Crystal & Space group & Theory & Result & measured \\
\hline
Cu$_{2}$Rb$_{6}$O$_{5}$ & Cm, #8 & HSE06 hybrid DFT & calculated smallest valence-to-conduction band separation at the same k-point 2.75 eV & - \\
Na2ThBr4Cl2 & P42/mnm & HSE06 hybrid DFT & calculated smallest valence-to-conduction band separation at the same k-point 5.26 eV & - \\
K5TcO4F2 & Amm2 & HSE06 hybrid DFT & calculated smallest valence-to-conduction band separation at the same k-point 2.69 eV & - \\
Hf$_{7}$Ca$_{2}$O$_{16}$ & R-3, #148 & HSE06 hybrid DFT & calculated smallest valence-to-conduction band separation at the same k-point 6.00 eV; calculated E$_{g}$^SOC 5.97 eV; calculated min. direct gap (incl. SOC) 6.00 eV & - \\
Ta$_{3}$LaSr$_{2}$O$_{11}$ & Immm, #71 & HSE06 hybrid DFT & calculated smallest valence-to-conduction band separation at the same k-point 4.67 eV & - \\
VZn$_{2}$O$_{4}$ & Imma, #74 & r2SCAN meta-GGA & calculated smallest valence-to-conduction band separation at the same k-point 0.74 eV & - \\
EuBaSi & Pnma, #62 & HSE06 hybrid DFT & calculated smallest valence-to-conduction band separation at the same k-point 0.14 eV & - \\
GaInMgSe$_{4}$ & I-4, #82 & HSE06 hybrid DFT & calculated smallest valence-to-conduction band separation at the same k-point 2.52 eV; calculated E$_{g}$^SOC 2.38 eV; calculated min. direct gap (incl. SOC) 2.38 eV & - \\
MgS & R3m, #160 & HSE06 hybrid DFT & calculated smallest valence-to-conduction band separation at the same k-point 4.52 eV; calculated E$_{g}$^SOC 4.50 eV & - \\
ordered Cd$_{0.5}$Zn$_{0.5}$Te$_{0.5}$Se$_{0.5}$ & Cc, #9 & GW (G₀W₀@r2SCAN) & calculated smallest valence-to-conduction band separation at the same k-point 1.99 eV; quasiparticle weight at the valence band maximum 0.78; quasiparticle renormalization factor Z at the CBM 0.80; calculated E$_{g}$^SOC 1.83 eV; calculated min. direct gap (incl. SOC) 1.83 eV & - \\
Sb$_{2}$Te$_{2}$Se & R3m, #160 & HSE06 hybrid DFT & calculated smallest valence-to-conduction band separation at the same k-point 0.68 eV; calculated E$_{g}$^SOC 0.27 eV; calculated min. direct gap (incl. SOC) 0.27 eV & Sb2Te2Se (R-3m): band gap 0.34 eV (296 K, optical transmission); Sb2Te2Se (alloy, R-3m): band gap 0.42 eV (98 K, FTIR) \\
Zn$_{2}$MgSe$_{3}$ & Cc, #9 & r2SCAN meta-GGA & calculated smallest valence-to-conduction band separation at the same k-point 2.31 eV; calculated E$_{g}$^SOC 2.20 eV & - \\